According to r2SCAN, KRuO3 [R-3, No. 148] (+1.5% biaxial strain in the (0001) plane) has a cell volume per atom of 14.7 A^3/atom. At the r2SCAN level, Ti [Ibam] shows a cell volume per atom of 17.3 A^3/atom. Experiment gives Ti (P63/mmc) a volume of 17.64 Å³/atom (diffraction). At the HSE06+D3 level, Bi2Te3 [Immm] shows a cell volume per atom of 33.3 A^3/atom. Experimentally, Bi2Te3 (R-3m) has a volume of 33.95 Å³/atom (diffraction). According to PET-OMat-S (machine-learned potential), PdSbAs [Pmn21] (remark: doubtful: it relaxed to a cell whose proportions differ from the given one's by over 8%) has a cell volume per atom of 21.8 A^3/atom.